Calculated properties

C4H5CdN2O4P (P21/c, no. 14); HSE06; computed minimum vertical gap between the valence and conduction bands: 4.02 eV; computed E_g (with SOC): 4.00 eV
CdBeS2 (Pna21, no. 33); HSE06; computed minimum vertical gap between the valence and conduction bands: 3.60 eV; computed E_g (with SOC): 3.58 eV
CuIn5Se4S4 (P-42m, no. 111); HSE06; computed minimum vertical gap between the valence and conduction bands: 1.36 eV; computed E_g (with SOC): 1.36 eV; vs expt.: CuIn5Se4S4 (phase not stated): band gap 1.3 eV (film, spray pyrolysis)
CsNa2HgF6 (C2/m, no. 12); HSE06; computed minimum vertical gap between the valence and conduction bands: 1.74 eV; computed E_g (with SOC): 1.76 eV
delafossite AgInO2 (R-3m, no. 166); HSE06; computed minimum vertical gap between the valence and conduction bands: 2.56 eV; vs expt.: smallest direct gap 3.0 eV (3-layer polytype, powder, diffuse reflectance)
Cu6MgOF11 (P1, no. 1); r2SCAN+U; computed minimum vertical gap between the valence and conduction bands: 0.54 eV
LiYbP4O12 (C2/c, no. 15); HSE06; computed minimum vertical gap between the valence and conduction bands: 4.95 eV
FrPH4 (Cmcm, no. 63); r2SCAN; computed minimum vertical gap between the valence and conduction bands: 2.91 eV; computed E_g (with SOC): 2.79 eV; computed lowest direct bandgap including spin-orbit interaction: 2.92 eV
SrCa2RhO6 (P21/c, no. 14); r2SCAN; computed minimum vertical gap between the valence and conduction bands: 0.71 eV
Ca5Cu6O12 (P2/c); r2SCAN; computed minimum vertical gap between the valence and conduction bands: 0.18 eV
BiAuF6 (P41212, no. 92); HSE06; computed minimum vertical gap between the valence and conduction bands: 2.98 eV; computed E_g (with SOC): 2.96 eV; computed lowest direct bandgap including spin-orbit interaction: 2.96 eV
Si2TeS (P21); HSE06; computed minimum vertical gap between the valence and conduction bands: 1.26 eV
Cd3GeO5 (P4/nmm, no. 129); HSE06; computed minimum vertical gap between the valence and conduction bands: 1.95 eV; computed E_g (with SOC): 1.95 eV
Bi12SnO20 (I23, no. 197); GW (G0W0@r2SCAN); computed minimum vertical gap between the valence and conduction bands: 4.15 eV; quasiparticle weight at the valence band maximum: 0.76; QP renormalization factor Z_CBM: 0.82; computed E_g (with SOC): 3.45 eV; computed lowest direct bandgap including spin-orbit interaction: 3.77 eV; vs expt.: band gap 2.86 eV (powder, 295 K, diffuse reflectance)
thio-LISICON Li4GeS4; r2SCANh; computed minimum vertical gap between the valence and conduction bands: 3.70 eV; vs expt.: band gap 4.13 eV (orthorhombic)
AgCuSbO4 (Imma, no. 74); HSE06; computed minimum vertical gap between the valence and conduction bands: 1.82 eV; computed E_g (with SOC): 1.77 eV
Al2RhBr8 (C2/m); HSE06; computed minimum vertical gap between the valence and conduction bands: 2.39 eV
C4H4KN3O5 (P21/c, no. 14); HSE06; computed minimum vertical gap between the valence and conduction bands: 5.17 eV; computed E_g (with SOC): 5.17 eV
Y2OCl3 (C2/m, no. 12); HSE06; computed minimum vertical gap between the valence and conduction bands: 1.72 eV; computed E_g (with SOC): 1.72 eV
Ra2CmSbO6 (Fm-3m, no. 225); r2SCAN; computed minimum vertical gap between the valence and conduction bands: 3.21 eV
Ba4RhRe2O12 (R3m, no. 160); HSE06; computed minimum vertical gap between the valence and conduction bands: 0.76 eV
orthorhombic GeTe; HSE06+D3; computed minimum vertical gap between the valence and conduction bands: 0.73 eV; ρ: 6.13 g/cm³; E_compound − E_competing phases: 8 meV atom⁻¹; vs expt.: GeTe (R3m): density 6.17 g/cm³ (single crystal, 298 K)
K3Mg2Br7 (Cmmm, no. 65); HSE06; computed minimum vertical gap between the valence and conduction bands: 4.75 eV; computed E_g (with SOC): 4.43 eV
UBrCl2 (Cmcm); HSE06; computed minimum vertical gap between the valence and conduction bands: 2.41 eV
SrTb2S4 (Pnma, no. 62); HSE06 (remark: 4f levels left out); computed minimum vertical gap between the valence and conduction bands: 2.67 eV; vs expt.: band gap 2.88 eV (orthorhombic)
Na4CdO3 (P-1, no. 2); HSE06; computed minimum vertical gap between the valence and conduction bands: 2.63 eV; computed E_g (with SOC): 2.63 eV
C4H14F5N2Sc (Ibam); HSE06; computed minimum vertical gap between the valence and conduction bands: 8.82 eV; computed E_g (with SOC): 8.81 eV
Rb2Ce2TiSe6 (C2/m, no. 12); HSE06; computed minimum vertical gap between the valence and conduction bands: 2.12 eV
RbIF4 (I4/mcm, no. 140); HSE06; computed minimum vertical gap between the valence and conduction bands: 4.62 eV
AgHg2InS4 (I-42m); HSE06; computed minimum vertical gap between the valence and conduction bands: 0.88 eV; computed E_g (with SOC): 0.87 eV; computed lowest direct bandgap including spin-orbit interaction: 0.87 eV
K2SrCdBiSb (Pmc21); r2SCAN+rVV10; computed minimum vertical gap between the valence and conduction bands: 0.48 eV; computed E_g (with SOC): 0.15 eV
C14H12Br2O6Zn (C2/c, no. 15); HSE06; computed minimum vertical gap between the valence and conduction bands: 4.42 eV; computed E_g (with SOC): 4.41 eV